Simulation summary

At the HSE level, monoclinic HfNF in P2<sub>1</sub>/c shows a computed energy band gap of 3.7 eV. At the r²SCAN + SOC level, orthorhombic CrAu<sub>6</sub>Al<sub>2</sub> in Fmmm shows a MAE density of 3.38 MJ/m³ and a magnetocrystalline anisotropy energy of 3.1 meV per magnetic atom. At the r²SCAN with HSE06 band edges level, a substitutional gallium impurity at the beryllium site (Ga<sub>Be</sub>) in wurtzite beryllium oxide in P6<sub>3</sub>mc (at the chemical potential limit most favorable to the defect) shows a defect formation energy at mid-gap of 2.15 eV. According to r²SCAN, monoclinic Ca<sub>2</sub>P<sub>2</sub>O<sub>7</sub> (calcium pyrophosphate) in C2/m (remark: without LO-TO splitting) has a highest optical phonon frequency at Γ of 1105 cm^-1. At the r²SCAN level, hexagonal Ti<sub>6</sub>MnTe<sub>2</sub> in P-62m shows a DOS at the Fermi level (SOC included) of 0.67 per eV per atom. According to r²SCAN+rVV10, trigonal Yb<sub>3</sub>P<sub>2</sub>S<sub>8</sub> in P-3m1 has a volume-normalised absorption cross-section of a small spherical particle in water over 400–700 nm of 4.9 μm²/μm³ and a volume-normalised absorption cross-section of a small spherical particle in water over 700–1350 nm of 4.4 μm²/μm³. According to r²SCAN+U, LiMgZnCoMn2O8 in P43 has a formation energy from the elements of -2.0 eV/atom. According to r²SCAN, orthorhombic LiSnSbS<sub>4</sub> in Imma has an energy above hull (E<sub>hull</sub>) of 40 meV/atom, an energy of cohesion of 3.37 eV/atom, a density ρ of 3.82 g cm⁻³ and a ΔE<sub>f</sub> with SOC of -0.617 eV/atom. According to HSE, rhombohedral ordered Na<sub>0.8</sub>Li<sub>0.2</sub>I in R-3m has a computed energy band gap of 4.7 eV. At the r²SCAN level, Rh2InGa2 in P4/mbm shows an imaginary part of the dielectric constant due to interband transitions at 3 eV of 11 and an imaginary part of the dielectric constant due to interband transitions at 5 eV of 13. According to HSE, a beryllium–vacancy defect pair (Be<sub>B</sub>–V<sub>N</sub>) in cubic BN (boron nitride) in F-43m (remark: Be_B–v_N(-2) has rearranged away from the named sites) has a transition level ε(−1/−2) measured from the VBM of 5.47 eV and a transition level ε(−1/−2) measured down from the CBM of 0.33 eV. According to r²SCAN+rVV10, triclinic C<sub>27</sub>H<sub>28</sub>AsI<sub>2</sub>PPd in P1 has an energy separation between the two highest valence bands of 0.15 eV. According to r²SCAN, Eu2(CN2)Cl2 in C2/m has a hole effective mass m<sub>h</sub>* at 2° from [100] of 10 m₀ and an effective hole mass parallel to b of 28 m₀. At the GGA-PBEsol level, hexagonal Bi<sub>2</sub>CuAgO<sub>4</sub> in P-6m2 (keeping the Y<sub>2</sub>CuAgO<sub>4</sub> lattice) (remark: doubtful: the gap is so narrow that the bands may be inverted) shows a hole conductivity effective mass (directional harmonic mean) of 1.261 m₀. According to r²SCANh, cubic PrRhTe in F-43m has a density ρ of 8.32 g cm⁻³ and an energy relative to competing phases of -58 meV/atom. According to r²SCAN, orthorhombic CaY<sub>2</sub>Zn<sub>2</sub> in Cmcm has a CIELAB lightness L* of 76, an a* value of 2, a CIE b* of -2 and a CIE 1976 a,b chroma of 3. At the HSE level, tetragonal CsNa<sub>2</sub>BN<sub>2</sub> in I4/mmm shows a computed direct gap E<sub>g</sub>^dir of 3.78 eV, a computed band gap with SOC of 3.59 eV, a density ρ of 3.61 g cm⁻³ and an energy relative to competing phases of 9 meV/atom. At the r²SCAN + SOC level, tetragonal CrRh<sub>4</sub>CuGa<sub>2</sub> in P4/mmm shows a local orbital moment on Rh for spin quantisation along the a axis of 0.004 μB and an orbital magnetic moment of rhodium with spins along c of 0.003 μB. At the r²SCAN+U level, orthorhombic Cs<sub>2</sub>KTiF<sub>6</sub> in Immm shows an average volume per atom of 19 Å^3/atom. In experiments on Cs2KTiF6 (Fm-3m), the volume is 18.93 Å³/atom (diffraction). According to r²SCAN, La4Rh7As6 in Im-3m has an average volume per atom of 19 Å^3/atom. At the r²SCAN level, tetragonal Sc<sub>8</sub>Ag in I4/mmm shows an imaginary part of the dielectric constant due to interband transitions at 3 eV of 8.3 and an imaginary part of the dielectric constant due to interband transitions at 5 eV of 4.0. According to HSE, tetragonal Sc<sub>3</sub>Ti<sub>3</sub>W<sub>2</sub>Zn<sub>4</sub> in I4/mmm has a formation energy from the elements of -0.1 eV/atom. At the r²SCAN+rVV10 with HSE06 band edges level, Au(111)/orthorhombic BiVO<sub>4</sub>(010), coincidence cell 2 (remark: this method failed a lab check: a barrier's change between two metals on one substrate) shows an electron barrier height of 0.471 eV and a hole barrier height of 3.08 eV. At the r²SCAN level, orthorhombic La<sub>5</sub>RhSn<sub>2</sub> in Pbam shows a product of resistivity and electron mean free path along the least favourable axis of 50.7 ×10⁻¹⁶ Ω m². At the r²SCAN level, monoclinic Li<sub>2</sub>Sc<sub>2</sub>PaSe<sub>6</sub> in C2/m shows a local magnetic moment on Pa of 0.95 μB. At the HSE level, monoclinic Na<sub>2</sub>AcAlH<sub>8</sub> in P2/m shows a computed direct gap E<sub>g</sub>^dir of 2.40 eV, a computed band gap with SOC of 2.40 eV and a computed direct band gap with SOC of 2.40 eV. According to r²SCAN + SOC, rhombohedral ScCrAs<sub>2</sub> in R-3m has a MAE density of 0.070 MJ/m³, a magnetocrystalline anisotropy energy of 0.032 meV per magnetic atom and a spin contribution to the magnetization of 0.46 T. According to r²SCAN, cubic Ta<sub>4</sub>Pt<sub>2</sub>C in Fd-3m has an imaginary part of the dielectric constant due to interband transitions at 0.5 eV of 88, an imaginary part of the dielectric constant due to interband transitions at 0.75 eV of 57, an imaginary part of the dielectric constant due to interband transitions at 1 eV of 45, an imaginary part of the dielectric constant due to interband transitions at 1.25 eV of 27, an imaginary part of the dielectric constant due to interband transitions at 1.5 eV of 23 and an imaginary part of the dielectric constant due to interband transitions at 2 eV of 24. At the r²SCAN level, tetragonal TiMnH in P4/nmm shows a density ρ of 5.35 g cm⁻³, an energy of cohesion of 3.69 eV/atom and a N(E<sub>F</sub>) of 0.53 per eV per atom. According to r²SCAN, monoclinic Nb<sub>3</sub>O<sub>7</sub>F in Cm has a maximum longitudinal piezoelectric coefficient e<sub>33</sub>* of 1.82 C/m², a maximum longitudinal piezoelectric strain coefficient of 7.3 pC/N, a largest shear component of the piezoelectric strain tensor of 6.8 pC/N, an abs(d<sub>h</sub>) of 4.7 pC/N, a maximum longitudinal piezoelectric voltage coefficient of 47.4 mV m/N and a max. coupling kt² of 7.9 %. According to r²SCAN, tetragonal LaHO (lanthanum oxyhydride) in P4/nmm (calculated at 600 K) has an a-axis lattice thermal conductivity of 5.7 W m-1 K-1, a b-axis lattice thermal conductivity of 5.7 W m-1 K-1 and a κ<sub>L</sub> along c of 4.8 W m-1 K-1. At the r²SCAN level, monoclinic BaPt(AsO<sub>4</sub>)<sub>2</sub> in C2/m shows an ε(0) of 10.